Computed values

Compound & Symmetry & System & Method & Remark & Result & experiment \\
\hline
CaCo4O8 & C2/m & - & r2SCAN+U & - & bulk modulus K 200 GPa & - \\
Pm-3m ruthenium aluminide (100)/P42/mnm nickel fluoride (100) interface & - & - & r2SCAN+rVV10 & - & shortest interatomic distance across the interface 1.81 Å; interfacial dipole energy -2.17 eV & - \\
Sr6Si2Bi & Immm & - & r²SCAN & - & per-atom electron population of the occupied Si(3p) states 4.0; Si 3p-band center vs. EF (occupied states) -1.57 eV; per-atom electron population of the occupied Bi(6s) states 1.9; Bi 6s-band center vs. EF (occupied states) -10.60 eV; per-atom electron population of the occupied Bi(6p) states 4.9; Bi 6p-band center vs. EF (occupied states) -2.09 eV & - \\
Ba3Dy4O9 & R32 & - & r²SCAN & - & volume 17.0 Å³/atom & Ba3Dy4O9 (R3): volume 17.13 Å³/atom (diffraction) \\
BaSrPH & P21/c & (110) surface & r2SCAN+rVV10 & - & surface energy σ 0.65 J/m2 & - \\
Ba2MgPd3Sb4 & P-4m2 & - & HSE06 & - & calculated Eg^SOC 0.00 eV & - \\
Nb2CrFeRu2 & C2/m & - & PBEsol & - & calculated energy band gap 0.00 eV & - \\
P-3m1 titanium diselenide (0001)/Cc Cu2SiS3 (010) interface & - & - & r2SCAN+rVV10 & this method failed a lab check: work of separation & work per unit area to separate the interface into two free surfaces 0.233 J/m2 & - \\
BiCuW2O8 & P-1 & - & r²SCAN & - & C44 51.9 GPa; C55 54.3 GPa; C66 49.4 GPa; C14 10.6 GPa; C15 15.5 GPa; C16 -9.0 GPa & - \\
LaAu4 & I4/mmm & - & r²SCAN & - & EFG tensor eigenvalue Vzz for La -12.3 ×10²¹ V/m²; ηQ(La) 0.00; magnitude of CQ(La) 61.3 MHz; highest La NQR frequency 13.1 MHz & - \\
ordered Cd0.75Zn0.25Te & I-42m & Li-on-Cd substitution (LiCd), Wyckoff position 2a (0, 0, 0) & r2SCAN+rVV10 with HSE06 band edges & - & (0/-1) acceptor level above the valence band 0.06 eV; (0/-1) acceptor level below the conduction band 1.65 eV & - \\
potassium metatitanate & Cmcm & Ga-on-Ti substitution (GaTi), defect formation energy minimized over growth conditions & r2SCAN with HSE06 band edges & - & defect formation enthalpy with the Fermi energy at midgap 0.48 eV & - \\
La6P2Se3S & C2/m & neutral P vacancy (VP), P-rich growth conditions & r2SCAN+rVV10 & - & defect formation energy 4.63 eV & - \\
Na3Sn2ClF6 & R-3c & - & rVV10 & - & unit cell dimension a 5.726 Å; c 43.372 Å & a = 5.741, c = 43.503 Å (296 K, X-ray diffraction) \\
MgGaO(BO3) & Pnma & - & r2SCAN + SOC & - & spin-orbit-induced spin splitting in the valence band 0.00 meV; k-linear spin-splitting coefficient of the valence band 0.00 eV Å; SOC-induced conduction-band spin splitting 0.00 meV; conduction-band spin-splitting constant α 0.00 eV Å & - \\
zinc metal & P63/mmc & - & r²SCAN & - & resistivity–mean free path product along the worst axis 10.7 ×10⁻¹⁶ Ω m² & - \\
1T-niobium(IV) sulfide & - & +2.4% [1-100] uniaxial strain & PBEsol+DMFT & - & calculated energy band gap 0.00 eV & unstrained NbS2 (phase not stated): band gap 0 eV (a metal, no gap) \\
Hg3ZrSe2F6 & P-3m1 & - & r²SCAN & - & basal-plane hole effective mass 3.3 mₑ; c-axis hole effective mass 3.2 mₑ & - \\
Pnma Sb2S3(100) on Fm-3m CaF2(110) & - & - & r2SCAN+rVV10 with HSE06 band edges & - & ΔEv (film relative to the substrate) 3.65 eV; ΔEc (film relative to the substrate) -4.06 eV & - \\
AgSn4Se5 & I4/m & (110) surface, 19.6 Å film & PBEsol+D3 & - & work function φ 4.51 eV & - \\
V5GaC2 & Immm & - & r²SCAN & - & average V Bader charge 0.94 e; average Ga Bader charge -0.95 e; average C Bader charge -1.88 e & - \\
Li3Zr3TiNi4In3Pb & Cm & temperature: 300, bands: hse06, carriers: holes, doping: 19 & strained cells' levels (r2SCAN, without spin-orbit coupling) & - & DP constant for holes 1.8 eV & - \\
YNb2Fe9 & R-3m & - & r²SCAN & metallic, and in good metals electrons carry most of the heat & bulk-to-shear modulus ratio 1.71; compressional wave velocity 5.90 km s⁻¹; shear sound velocity 3.38 km s⁻¹; Debye sound velocity vD 3.76 km s⁻¹; Debye temp. 464 K; κL,min 1.2 W/mK & - \\
Fe2HfSi & Cmcm & - & r²SCAN & - & electronic density of states N(EF) with SO coupling 0.48 per eV per atom; atomization energy per atom with SOC 5.38 eV per atom & - \\